## ZrVSi (space group P4/nmm)
HSE06 results
cell volume per atom: 16.1 Å3/atom
experimental value: volume = 16.41 Å³/atom (diffraction)

## U₂PtSi₂ (space group C2/m)
r2SCAN results
cell volume per atom: 19.0 Å3/atom